DFT results

compound & symmetry & system & method & remark & result & expt. \\
\hline
CsKLi$_2$Sn$_2$S$_4$ & #8 & - & PBE0 & - & average volume per atom 29 Å³ per atom & - \\
CsK$_2$CdCl$_5$ & #71 & - & DFT-HSE06 & - & calculated minimum direct energy gap 5.12 eV; calculated fundamental gap including spin–orbit effects 5.10 eV & - \\
LuY3O6 & C2 & at 600 K & DFT-r2SCAN & - & lattice thermal conductivity along the a axis 5.1 W/m·K; κ$_L$ along b 4.8 W/m·K; κ$_L$ along c 4.9 W/m·K & - \\
SrNi$_4$Al$_8$ & #139 & - & DFT-r2SCAN & - & formation energy -0.5 eV atom⁻¹ & - \\
La$_2$CuSi & #38 & - & DFT-r2SCAN & - & formation energy -0.5 eV atom⁻¹ & - \\
Ti$_2$NbTe & #123 & - & DFT-r2SCAN & - & Te 5p orbital occupancy per atom 4.3; normalized first moment of the occupied Te 5p projected density of states about E$_F$ -4.99 eV & - \\
Cu(111) on TaN-ended TaN(11−21) (ε-TaN structure) & - & - & r²SCAN+rVV10 & - & interfacial cleavage energy 2.62 J m-2; adhesion energy W$_{ad}$ (capped at twice the metal's surface energy) 2.62 J m-2; contact angle 66 degrees; metal–substrate distance 1.99 Å & - \\
P-3m1 Co2AlSi2(0001) on Fm-3m Na2S(111) & - & - & r²SCAN+rVV10 & this method failed a lab check: work of separation & work of separation (WoS) 0.398 J m-2 & - \\
EuNi$_4$Sb$_2$ & #136 & - & MACE-MPA-0 (machine-learned potential) & - & θ$_D$ from elastic constants 260.8 K & - \\
RhTe(10$\bar{1}$0) on top of Mg(10$\bar{1}$1) & - & - & r²SCAN+rVV10 & - & work of separation (WoS) 1.56 J m-2; shortest nearest-neighbour distance across the interface 2.63 Å; contact potential 0.930 eV & - \\
La$_4$BiTeS$_2$ & #74 & - & r²SCAN+rVV10 & - & mean Bader charge on lanthanum atoms 1.53 e; mean Bader charge on bismuth atoms -1.57 e; mean Bader charge on tellurium atoms -1.38 e; mean Bader charge on sulfur atoms -1.58 e & - \\
CaLa$_2$YRh & #123 & - & DFT-r2SCAN & - & average volume per atom 36 Å³ per atom & - \\
Li$_2$CuRhF$_8$ & #65 & - & DFT-r2SCAN & - & minimum Cu–F interatomic distance 1.85 Å; minimum Rh–F interatomic distance 1.90 Å; minimum Li–F interatomic distance 1.95 Å & - \\
Mg$_{14}$AgSn & #123 & - & DFT-r2SCAN & - & bare Drude plasma energy 6.05 eV; lowest plasmon energy ħω_pl 11.18 eV; −Re(ε)/Im(ε) at a wavelength of 633 nm 2.3; solar absorptance of an opaque sample 13 %; visible light transmittance of a 10 nm film 22 %; hyperbolic bandwidth 0.00 eV & - \\
KBeCrTe3 & Cmcm & - & r²SCAN+rVV10 & - & net magnetization 0.5 μB per atom & - \\
B-type gadolinium sesquioxide & - & - & DFT-r2SCAN & - & maximum phonon wavenumber 600 cm^-1; highest zone-centre LO frequency 593 cm^-1; average phonon frequency 282 cm^-1; equivalent Debye temperature for the first phonon frequency moment 540 K; largest frequency gap in the phonon band structure 0 cm^-1; vibrational zero-point energy 52.4 meV/atom & Debye temperature = 362 K (polycrystal, from elastic constants, sonic resonance) \\